Simulation summary

With DFT (r2SCAN), we obtain for bismuth zinc oxyborate [Pba2] a volume of 12.2 Å³/atom. Experiment gives it a volume of 12.13 Å³/atom (293 K, diffraction).
Calculations on Al2CsRbS4 [C2] (ε_[010] = -2%, uniaxial) with DFT-PBEsol yield a lowest optical phonon at the zone centre (negative if imaginary) of 32.15 cm⁻¹, a mean electronic relative permittivity of 3.615 and a long-wavelength refractive index (mean over directions) of 1.901.
Calculations on InMg2MoO6 [P1] (T/K = 600) with r2SCAN+U yield a median free path (heat carriers) of 20 nm, a median speed (heat carriers) of 3.6 km/s and a median lifetime (heat carriers) of 4.8 ps.
With DFT (r2SCAN), we obtain for Ac2AgP2O [C2/m] an energy of formation of -1.85 eV/atom.
With r2SCAN+rVV10 with HSE06 band edges, we obtain for Al(111) on Al2O3(11−20) (corundum structure) an electron barrier of 2.72 eV. As measured, Al on Al2O3 has a Schottky barrier for electrons of 1.49 eV (film, glow-discharge-grown oxide in Al-Al2O3-Al junction, lower-barrier interface, photoemission).
With r2SCAN+rVV10, we obtain for Br5CuKY [C2/c] a mean electron mass of 1.00 m_e.
With DFT (r2SCAN), we obtain for CoFeGe2La [I-4m2] a resistivity times mean free path along worst axis of 55.5 ×10⁻¹⁶ Ω m².
With DFT (r2SCAN), we obtain for La2AgAuGe2 [P-6m2] a resistivity times mean free path along worst axis of 337 ×10⁻¹⁶ Ω m².
With HSE06+SOC, we obtain for electrons in K2TiSi6O15 [P-1] (remark: The electrons are so heavy that they may hop rather than move in bands, which the calculation assumes) a Seebeck coefficient at 600 K (doping 1e+18 per cm³) of -798 μV/K, a Seebeck coefficient at 600 K (doping 1e+19 per cm³) of -600 μV/K, a Seebeck coefficient at 600 K (doping 1e+20 per cm³) of -401 μV/K and a Seebeck coefficient at 600 K (doping 1e+21 per cm³) of -201 μV/K.
Calculations on the (010) surface of lanthanum diphosphide [Cc] (P-terminated, with La beneath) with DFT (r2SCAN) yield a work function of 3.54 eV.
With r2SCAN+rVV10, we obtain for As3Cs6In [P21/m] an energy of formation of -0.61 eV/atom.
With r2SCAN+rVV10, we obtain for Se4SnTi [P2/m] a bulk modulus of 34 GPa.
With PET-OMat-S (machine-learned potential), we obtain for the (001) surface of CoPdNi [C2/m] (10.1 Å film) a surface energy of 1.90 J/m2.
With DFT-PBEsol, we obtain for the (11-20) surface of CN2Nd2O2 [P-3m1] (thickness t = 3.8 Å) a mean distance to the nearest neighbour of 1.762 Å, a distance between the film's outermost nuclei of 1.949 Å and a shortest distance between two atoms of 1.234 Å.
Calculations on Cu3P2Se8 [P-3m1] with hybrid DFT (HSE06) yield a calculated band gap of 0.99 eV.
Calculations on Fe4Mn [I4/m] with DFT (r2SCAN) yield a bulk modulus of 147 GPa.
With DFT-PBEsol, we obtain for a (0001) film of Al (about 14 Å thick, with Ti for the outermost Al) a mean distance to the nearest neighbour of 2.806 Å, a height between the outermost atoms of 11.78 Å and a distance from a replaced site to the nearest atom of the rest of the film of 2.794 Å.
With r2SCAN+SOC, we obtain for holes in Ba3(BO3)P [P63/mmc] a Seebeck coefficient at 900 K (doping 1e+18 per cm³) of 714 μV/K, a Seebeck coefficient at 900 K (doping 1e+19 per cm³) of 516 μV/K and a Seebeck coefficient at 900 K (doping 1e+20 per cm³) of 316 μV/K.
Calculations on GaAlNSb [Pmn21] with HLE17 (remark: doubtful: the cell's symmetry or starting geometry may have kept it from a lower structure) yield a reflectance at 589 nm of 48.03 %, a refractive index at 589 nm of 1.643, an extinction coefficient at 589 nm of 2.379, a refractive index at 193 nm of 1.336 and an extinction coefficient at 193 nm of 1.833.
Calculations on CuTi5 [Cmmm] with DFT (r2SCAN) yield an elastic constant (C44) of 57.3 GPa, an elastic constant (C55) of 78.6 GPa and an elastic constant (C66) of 60.9 GPa.
Calculations on holes in C16H20FeN14S2 [P-1] with r2SCAN+SOC (remark: The holes are so heavy that they may hop rather than move in bands, which the calculation assumes) yield a Seebeck coefficient at 600 K (doping 1e+18 per cm³) of 786 μV/K, a Seebeck coefficient at 600 K (doping 1e+19 per cm³) of 588 μV/K, a Seebeck coefficient at 600 K (doping 1e+20 per cm³) of 389 μV/K and a Seebeck coefficient at 600 K (doping 1e+21 per cm³) of 189 μV/K.
Calculations on CCoRu2Y [P4/mmm] with DFT (r2SCAN) yield a resistivity times mean free path along worst axis of 21.0 ×10⁻¹⁶ Ω m².
Calculations on CoFeIr2 [P4/mmm] with DFT (r2SCAN) yield an energy of formation of -0.06 eV/atom.
Calculations on BaCa3Ir [P63/mmc] with DFT (r2SCAN) yield a net moment of 0.12 μB/atom.